Experimental results

- BaCu4As2 (R-3m, hexagonal axes, 21 atoms per cell, diffraction): conventional cell volume (lab-measured) 380 Å³, or 18.09 Å³ per atom
- Ba6(NiO3)5 (R32, hexagonal axes, 78 atoms per cell, single crystal, single-crystal X-ray diffraction): conventional cell volume (lab-measured) 1090 Å³, or 13.97 Å³ per atom
- TaC (Fm-3m, 8 atoms per cell): conventional cell volume (lab-measured) 88.48 Å³, or 11.06 Å³ per atom
- Hf2Cs(PO4)3 (rhombohedral, R-3c, hexagonal axes, Z = 6): conventional cell volume (lab-measured) 1567 Å³, or 14.51 Å³ per atom